Task: estimate the r²SCAN+rVV10 result for Sn2TeAt2 in R-3m.
Answer: volume 38.2 A^3/atom

Q: What does r2SCAN give for MgP2 in Pna21?
A: The volume is 23.1 A^3/atom.

Task: estimate the r2SCAN result for vanadium tungsten nitride (VWN₂) in #25.
Answer: volume 9.4 A^3/atom

Task: estimate the PBEsol result for YLuIn2O6 in P-3m1.
Answer: volume 13.8 A^3/atom

Task: estimate the r²SCAN+U result for YMn7O12 in Im-3.
Answer: volume 10.3 A^3/atom

Task: estimate the r2SCAN result for rubidium sodium zirconium fluoride (RbNa₂ZrF₈) in #10.
Answer: volume 16.6 A^3/atom

Measurements on PtTe (R-3m) find a volume of 22.65 Å³/atom (diffraction).
Task: estimate the vdW-DF3-opt2 result for platinum telluride (PtTe) in #166.
Answer: volume 23.0 A^3/atom

Task: estimate the MS1 result for spinel CdGa2O4 in Fd-3m.
Answer: volume 11.7 A^3/atom

In the lab, unstrained HgTe (F-43m) shows a volume of 33.70 Å³/atom (diffraction).
Task: estimate the WC result for HgTe in F-43m (-1.2% biaxial strain in the (001) plane).
Answer: volume 34.6 A^3/atom

Q: What does PBEsol give for Ti6As in P-31m?
A: The volume is 18.0 A^3/atom.

Task: estimate the r²SCAN+U+rVV10 result for cesium strontium manganese chloride (Cs₂SrMnCl₆) in #225.
Answer: volume 30.4 A^3/atom

Task: estimate the r2SCAN result for Ga₄NP₂As in #156 (P3m1 order with 10% unlike pairs).
Answer: volume 18.6 A^3/atom

Q: What does r²SCAN+U give for zinc vanadium oxide (Zn₃VO₅) in #88?
A: The volume is 11.3 A^3/atom.

Task: estimate the HSE06 result for the Y-Pd-Mn-Ga compound Y₂PdMn₃Ga₄ in #115.
Answer: volume 19.3 A^3/atom

Task: estimate the r2SCAN result for Nb6CuAsP in P-6 (+1.2% biaxial strain in the (0001) plane).
Answer: volume 16.7 A^3/atom

Task: estimate the HSE06 result for Na₆CrFeSi₂C₂O₁₄ in #6 (remark: not the ground state).
Answer: volume 11.6 A^3/atom